Simulation summary

We ran Boltzmann equation in r2SCAN+rVV10 on ZrGaS3 in R3m and found that its average lattice thermal conductivity at 300 K from the Boltzmann transport equation with r2SCAN is 12.30 W/m-K, its off-diagonal fraction κOD/κL at 300 K (BTE, r2SCAN) is 1 % and its mean fractional phonon linewidth ⟨Γ/ω⟩ at T = 300 K from vdW-corrected r²SCAN is 2.4 %.
We ran Boltzmann equation in r2SCAN+D4 on Hf2PtSe4S2 in P3m1 (temperature: 300) and found that its average lattice thermal conductivity at 300 K from the Boltzmann transport equation with r2SCAN is 16.03 W/m-K.
We ran Boltzmann equation in r2SCAN+rVV10 on ErSI in Pmmn (temperature: 300) and found that its average lattice thermal conductivity at 300 K from the Boltzmann transport equation with r2SCAN is 2.61 W/m-K, its minimum over directions of the lattice thermal conductivity κl at 300 K from r2SCAN Boltzmann transport is 0.49 W/m-K, its r2SCAN+rVV10 anisotropy ratio (max/min) of the lattice thermal conductivity at 300 K is 8.3, its mean fractional phonon linewidth ⟨Γ/ω⟩ at T = 300 K from vdW-corrected r²SCAN is 1.6 % and its off-diagonal fraction κOD/κL at 300 K (BTE, r2SCAN) is 2 %.
We ran Boltzmann equation in r2SCAN on Ga2GeO5 in C2/c and found that its average lattice thermal conductivity at 300 K from the Boltzmann transport equation with r2SCAN is 7.26 W/m-K.
We ran Boltzmann equation in r2SCAN on gamma-Sr2GeSe4 (temperature: 300) and found that its average lattice thermal conductivity at 300 K from the Boltzmann transport equation with r2SCAN is 0.49 W/m-K.
We ran Boltzmann equation in r2SCAN+rVV10 on InGeTe3 in R-3 (temperature: 300) and found that its average lattice thermal conductivity at 300 K from the Boltzmann transport equation with r2SCAN is 1.77 W/m-K, its minimum over directions of the lattice thermal conductivity κl at 300 K from r2SCAN Boltzmann transport is 0.71 W/m-K, its r2SCAN+rVV10 anisotropy ratio (max/min) of the lattice thermal conductivity at 300 K is 3.3, its mean fractional phonon linewidth ⟨Γ/ω⟩ at T = 300 K from vdW-corrected r²SCAN is 2.7 % and its off-diagonal fraction κOD/κL at 300 K (BTE, r2SCAN) is 6 %. As measured, it has a thermal conductivity of 1.083 W/(m K) (polycrystal, 300 K, less the electrons' part, total conductivity less the Wiedemann-Franz electronic part).
When WTi2S8 in Pm (temperature: 300) is calculated with Boltzmann equation in r2SCAN+rVV10, the average lattice thermal conductivity at 300 K from the Boltzmann transport equation with r2SCAN is 11.62 W/m-K, the minimum over directions of the lattice thermal conductivity κl at 300 K from r2SCAN Boltzmann transport is 0.64 W/m-K, the mean fractional phonon linewidth ⟨Γ/ω⟩ at T = 300 K from vdW-corrected r²SCAN is 2.5 % and the off-diagonal fraction κOD/κL at 300 K (BTE, r2SCAN) is 3 %.
When InBa2O3Br in P4/nmm (temperature: 300) is calculated with Boltzmann equation in r2SCAN, the average lattice thermal conductivity at 300 K from the Boltzmann transport equation with r2SCAN is 1.88 W/m-K and the off-diagonal fraction κOD/κL at 300 K (BTE, r2SCAN) is 16 %.